Calculated properties

Cs3SeO4F (I4/mcm) by CAM-B3LYP -> computed energy gap 9.29 eV
Cd3Hg5O8 (P1, #1), under 8 GPa by evGW0@PBEsol -> computed energy gap 1.39 eV
MgZn3STe3 (Pmm2) by GW (G0W0@r2SCAN) -> computed energy gap 2.43 eV
K2Ag2TeO6 (C2/m, #12) by DFT-HSE06 -> computed energy gap 1.98 eV
Pb2(Se2)(SeH)2 (P1, #1) by r2SCAN+rVV10 -> computed energy gap 1.04 eV
Fr2NbSeCl5 (I4mm, #107), +3% [001] uniaxial strain, lateral dimensions fixed by r2SCANh -> computed energy gap 2.63 eV
TlYbO2 (R-3m, #166) by WC -> computed energy gap 0.00 eV
CaTiPt (P4/nmm, #129) by DFT-r2SCAN -> computed energy gap 0.00 eV
NaBeAs (P63/mmc) by DFT-r2SCAN -> computed energy gap 1.66 eV
AgAuS (C2/c) by r2SCAN+D3(BJ) -> computed energy gap 0.49 eV
SrIrF6 (R-3, #148) by DFT-r2SCAN -> computed energy gap 0.48 eV
NiWF6 (R-3, #148) by HSEsol -> computed energy gap 1.94 eV
ZnCo3(P2O7)2 (P21/c) by DFT-HSE06 -> computed energy gap 4.37 eV
Ba4As2Se (Cc) by DFT-HSE06 -> computed energy gap 1.79 eV
brownmillerite Ca2Co2O5 (Pbcm, #57) by DFT-HSE06 -> computed energy gap 0.00 eV
InScGe2O7 (C2, #5) by DFT-HSE06 -> computed energy gap 4.81 eV
In2Ga2N3As (Pm) by DFT-HSE06 -> computed energy gap 0.00 eV
LaWO4 (C2/c), +2% biaxial strain in the (010) plane, other dimensions held by DFT-r2SCAN -> computed energy gap 0.00 eV
LaZn10Al2 (Fmmm, #69) by DFT-r2SCAN -> computed energy gap 0.00 eV
Nb2Se3 (P21/m), +4.5% shear strain between [001] and [010] by AM05 -> computed energy gap 0.00 eV [measured: unstrained Nb2Se3 (P21/m): band gap 0 eV (a metal, no gap)]
BaB2ZrS3O3 (P1) by DFT-HSE06 -> computed energy gap 3.37 eV
CdZn2O3 (P3m1) by SCAN -> computed energy gap 0.30 eV
Sc4CS3 (I4/mmm), (100) surface, 10.1 Å film by DFT-HSE06 -> computed energy gap 0.00 eV
MoTiSiGe3 (C2), -2.25% biaxial strain in the (010) plane by AM05 -> computed energy gap 0.00 eV
Tl4(TeO3)3 (R3, #146) by DFT-HSE06 -> computed energy gap 3.36 eV
YSc2InN4 (Pmm2, #25) by SCAN0 -> computed energy gap 2.84 eV
Cs2RbIrO6 (Fm-3m, #225) by rSCAN -> computed energy gap 0.73 eV
Ba2AgSn7 (P-4m2, #115) by DFT-r2SCAN -> computed energy gap 0.00 eV
Ca3RhN3 (P63/m, #176) by DFT-r2SCAN -> computed energy gap 0.00 eV
C32H24N2O2 (P-1, #2) by DFT-HSE06 -> computed energy gap 3.21 eV
Ca8N4S (F-43m, #216) by DFT-HSE06 -> computed energy gap 1.32 eV
TiV3N (P4/mmm, #123) by HISS -> computed energy gap 0.00 eV